{"compound": "strontium lead tin telluride (SrPb2SnTe4)", "space_group": "P4/mmm", "method": "MACE-MPA-0 (machine-learned potential)", "remark": "without LO-TO splitting", "highest optical phonon frequency at Γ [1/cm]": 125}
{"compound": "V3W6Mo2", "space_group": "C2/m", "method": "PBEsol", "remark": "without LO-TO splitting", "highest optical phonon frequency at Γ [1/cm]": 276}
{"compound": "ZnAu2SiTe4", "space_group": "I-42m", "method": "r2SCAN+rVV10", "remark": "has imaginary modes; without LO-TO splitting", "highest optical phonon frequency at Γ [1/cm]": 332}
{"compound": "Li2TlAsI6", "space_group": "R-3", "method": "HSE06", "remark": "without LO-TO splitting", "highest optical phonon frequency at Γ [1/cm]": 240}
{"compound": "Ba3ZnRuIrO9", "space_group": "P-3m1", "method": "r2SCAN", "remark": "has imaginary modes; without LO-TO splitting", "highest optical phonon frequency at Γ [1/cm]": 756}
{"compound": "Mg2Mo3O8", "space_group": "P63mc", "method": "r2SCAN+U", "remark": "without LO-TO splitting", "highest optical phonon frequency at Γ [1/cm]": 853}
{"compound": "Au2As", "space_group": "Fm-3m", "method": "r2SCAN", "remark": "without LO-TO splitting", "highest optical phonon frequency at Γ [1/cm]": 96}
{"compound": "CaAgSeCl", "space_group": "R-3m", "method": "MACE-MPA-0+D3(BJ) (machine-learned potential)", "remark": "without LO-TO splitting", "highest optical phonon frequency at Γ [1/cm]": 259}
{"compound": "CaSb2", "space_group": "Cmcm", "method": "PBEsol", "remark": "without LO-TO splitting", "highest optical phonon frequency at Γ [1/cm]": 194}
{"compound": "aluminum vanadium oxide (AlVO4)", "space_group": "F-43m", "method": "PBEsol+U", "remark": "without LO-TO splitting", "highest optical phonon frequency at Γ [1/cm]": 1023}
{"compound": "rubidium calcium chloride (RbCa2Cl5)", "space_group": "Immm", "system": "under +3.6% shear between [010] and [100]", "method": "PBEsol", "remark": "without LO-TO splitting", "highest optical phonon frequency at Γ [1/cm]": 253}
{"compound": "Sc4AgNi2Cd", "space_group": "R-3m", "method": "PBEsol", "remark": "without LO-TO splitting", "highest optical phonon frequency at Γ [1/cm]": 235}
{"compound": "zinc chromium oxide (ZnCrO4)", "space_group": "C2/m", "method": "r2SCAN", "remark": "has imaginary modes; without LO-TO splitting", "highest optical phonon frequency at Γ [1/cm]": 1015}
{"compound": "MgFeP2O7", "space_group": "P-1", "method": "r2SCAN+U", "remark": "without LO-TO splitting", "highest optical phonon frequency at Γ [1/cm]": 1197}
{"compound": "tantalum iridium phosphide (TaIrP)", "space_group": "Pnma", "method": "PET-MAD-S 1.6 (machine-learned potential)", "remark": "without LO-TO splitting", "highest optical phonon frequency at Γ [1/cm]": 418}
{"compound": "indium aluminum antimonide (In6AlSb7)", "space_group": "R3", "method": "r2SCAN", "remark": "without LO-TO splitting", "highest optical phonon frequency at Γ [1/cm]": 291}
{"compound": "BaSiO3", "space_group": "R-3m", "system": "-3% uniaxial strain along [1-100]", "method": "PBEsol", "remark": "without LO-TO splitting", "highest optical phonon frequency at Γ [1/cm]": 805}
{"compound": "YFeB2O6", "space_group": "R-3", "method": "HISS", "remark": "not the ground state; without LO-TO splitting", "highest optical phonon frequency at Γ [1/cm]": 1291}
{"compound": "V(C4O4)F·2H2O", "space_group": "P21/c", "method": "r2SCAN+U+rVV10", "remark": "has imaginary modes; without LO-TO splitting", "highest optical phonon frequency at Γ [1/cm]": 3353}
{"compound": "BaSr5V2O8(AsO4)2", "space_group": "P-1", "method": "r2SCAN", "remark": "without LO-TO splitting", "highest optical phonon frequency at Γ [1/cm]": 895}
{"compound": "Cd4SbAsBr2", "space_group": "I-4", "system": "at the lattice parameters of Cd4SbAsI2", "method": "PBEsol", "remark": "without LO-TO splitting", "highest optical phonon frequency at Γ [1/cm]": 215}
{"compound": "ceria (CeO2)", "space_group": "Fm-3m", "method": "HSE06+D3", "remark": "without LO-TO splitting", "highest optical phonon frequency at Γ [1/cm]": 466, "experiment": "highest zone-centre phonon = 465 cm⁻¹ (fluorite)"}
{"compound": "MgCu2SiSeTe3", "space_group": "Cm", "system": "+1.5% biaxial strain in the (001) plane", "method": "r2SCAN", "remark": "without LO-TO splitting", "highest optical phonon frequency at Γ [1/cm]": 363}
{"compound": "zinc cobalt nitride (Zn3CoN)", "space_group": "P4/mmm", "system": "+2% strain along the [001] axis, no transverse cell relaxation", "method": "SevenNet-0 (machine-learned potential)", "remark": "without LO-TO splitting", "highest optical phonon frequency at Γ [1/cm]": 586}
{"compound": "Cs2TiSe3", "space_group": "Cmcm", "system": "-2% biaxial strain in the (010) plane", "method": "PET-MAD-S 1.6 (machine-learned potential)", "remark": "without LO-TO splitting", "highest optical phonon frequency at Γ [1/cm]": 347}
{"compound": "sodium lithium bismuth iodide (NaLi2BiI6)", "space_group": "R3", "method": "PBEsol", "remark": "without LO-TO splitting", "highest optical phonon frequency at Γ [1/cm]": 222}
{"compound": "zirconium platinum germanide (ZrPtGe)", "space_group": "F-43m", "method": "r2SCAN", "remark": "without LO-TO splitting", "highest optical phonon frequency at Γ [1/cm]": 211}
{"compound": "beryllium mercury zinc telluride (Be2HgZn2Te5)", "space_group": "I-4m2", "method": "PBEsol", "remark": "without LO-TO splitting", "highest optical phonon frequency at Γ [1/cm]": 479}
{"compound": "Hf2GaO", "space_group": "R3m", "method": "HSE06", "remark": "without LO-TO splitting", "highest optical phonon frequency at Γ [1/cm]": 445}
{"compound": "CuAlSTe", "space_group": "I2_12_12_1", "method": "PBEsol", "remark": "without LO-TO splitting", "highest optical phonon frequency at Γ [1/cm]": 385}
{"compound": "niobium carbide (Nb2C)", "space_group": "P-3m1", "method": "HSE06", "remark": "without LO-TO splitting", "highest optical phonon frequency at Γ [1/cm]": 643}
{"compound": "Mg-Y-Sn compound MgYSn2", "space_group": "P4/mmm", "method": "r2SCAN", "remark": "without LO-TO splitting", "highest optical phonon frequency at Γ [1/cm]": 208}